First-principles data

Li2PdO2 (Immm) (-2.25% uniaxial strain along [010]) was studied in GGA-PBEsol, where its lattice parameter a equals 3.002 Å, its lattice constant b equals 3.680 Å, its c-axis length equals 9.172 Å, its ρ equals 4.991 g/cc, its mean nearest-neighbour distance equals 1.921 Å and its minimum distance from O to its nearest neighbors equals 1.893 Å. In the lab, Li2PdO2 (Immm) shows a = 2.975, b = 3.74, c = 9.354 Å (diffraction, on the paper's own axes). In the lab, unstrained Li2PdO2 (Li2CuO2 type, Immm) shows a density of 4.85 g/cm³ (single crystal, X-ray density, single-crystal X-ray diffraction).